Computed values

Task: estimate the DFT-r2SCAN result for CsNaF2 (Pna2_1, #33).
Answer: theoretical electronic band gap 5.9 eV

Task: estimate the DFT-r2SCAN result for TiBeP (P4/nmm, #129).
Answer: enthalpy of formation -0.7 eV/atom

Task: estimate the a test of r2SCAN+U's magnetic order (no splitting calculated) result for Sr4Fe4O11 (Cmmm).
Answer: mean AM spin splitting at the HSE06 level 0.000 eV

Task: estimate the DFT-PBEsol result for tetragonal molybdenum monoboride (uniaxially strained by +2% along [110]).
Answer: mean ε_trans -0.402 %

Q: What does DFT-HSE06 give for Cs2CdPb4 (Imm2, #44)?
A: The theoretical smallest direct gap is 1.22 eV.

Task: estimate the DFT-r2SCAN result for BiI2Cl (C2/m, #12).
Answer: theoretical smallest direct gap 2.33 eV

Q: What does DFT-r2SCAN give for TmMg3 (P63/mmc) (no spin)?
A: The mass per unit volume is 4.14 g/cc and the DOS(EF) is 0.808 per eV per atom.

Q: What does DFT-HSE06 give for InTe (indium monotelluride) (P6_3/mmc, #194)?
A: The theoretical smallest direct gap is 1.08 eV.
In the lab, InTe (P63/mmc) shows a band gap of 1.8 eV (film, 2 layers, scanning tunnelling spectroscopy).

Task: estimate the r2SCAN+rVV10 result for CrOBr (chromium oxybromide) (Pmmn, #59).
Answer: mass per unit volume 4.73 g/cc and atomisation energy per atom 4.49 eV/atom

Q: What does DFT-r2SCAN give for AgCu2S2 (P-421m)?
A: The smallest principal value of ħω_p is 1.93 eV, the fraction of incident solar radiation absorbed by a flat surface is 67 %, the daylight transmittance at a film thickness of 200 nm is 9 %, the spectral reflectance at 633 nm is 12 %, the −Re(ε)/Im(ε) at a wavelength of 633 nm is 0.00 and the reflectivity difference ΔR between polarisations at λ = 633 nm is 2 points.

Q: What does DFT-PBEsol give for Sr3Ge2N2 (P21/m)?
A: The V/N is 22 Å³/atom.
In the lab, it shows a volume of 22.34 Å³/atom (diffraction).

Task: estimate the PBEsol+DMFT at 600 K with a fixed double counting result for VMnRh2 (Fm-3m, #225) (double counting: fixed, kelvin: 600).
Answer: magnetic-ion contribution to the states at the poorer edge of the DMFT gap (0 if there is no gap or a wide band sets it) 0.0 %

Q: What does DFT-r2SCAN give for Rb2KInF6 (I4/m, #87)?
A: The theoretical electronic band gap is 6.4 eV.

Q: What does PBE+rVV10L give for MgZnO2 (P-4m2, #115)?
A: The V/N is 12 Å³/atom.

Q: What does DFT-PBE give for Eu4MnS5 (I4, #79)?
A: The largest site-resolved magnetic moment is 6.67 μB, the Js is 1.13 T, the spin polarization ratio at the Fermi energy (absolute value) is 100 % and the energetic preference for ferromagnetism over the lowest-lying alternative ordering is -66 meV per magnetic atom.

Q: What does PBEsol+DMFT at 600 K, paramagnetic give for CuMn2InTe4 (I-42m, #121) (double counting: following, kelvin: 600)?
A: The energy gap from paramagnetic DMFT is 0.9 eV, the largest PM-state long-lived site magnetic moment along one axis calculated with DMFT is 4.8 μB and the max. local √⟨m_z²⟩ (DMFT) is 4.79 μB.

Q: What does rev-vdW-DF2 give for Pb3Bi2O3 (P2_1/m, #11)?
A: The enthalpy of formation is -0.8 eV/atom.

Task: estimate the rev-vdW-DF2 result for BN (boron nitride) (P6_3/mmc, #194).
Answer: V/N 5 Å³/atom
As measured, BN (F-43m) has a volume of 5.91 Å³/atom (diffraction).

Task: estimate the DFT-HSE06 result for MgHfF6 (Fm-3m, #225).
Answer: theoretical electronic band gap 9.7 eV

Task: estimate the DFT-r2SCAN result for CuSn2 (I4/mcm, #140).
Answer: theoretical electronic band gap 0.0 eV

Q: What does PET-OMAD-S (machine-learned potential) give for a free-standing 2D crystal of GaAs (gallium arsenide)?
A: The frequency of the lowest Γ-point optical mode (negative values denote imaginary frequencies) is -82.43 cm⁻¹.

Q: What does DFT-r2SCAN give for YH3 (Pm-3m)?
A: The enthalpy of formation is -0.3 eV/atom.
In experiments on YH3 (P-3c1), the formation enthalpy is -64 kcal/mol (298.15 K).

Task: estimate the DFT-r2SCAN result for Na4Gd2O5 (I4/mmm, #139).
Answer: largest site-resolved magnetic moment 6.83 μB, Js 0.00 T and energetic preference for ferromagnetism over the lowest-lying alternative ordering -1 meV per magnetic atom

Q: What does DFT-r2SCAN give for β1-PdZn?
A: The mass per unit volume is 10.25 g/cc, the atomisation energy per atom is 3.38 eV/atom and the DOS(EF) is 0.20 per eV per atom.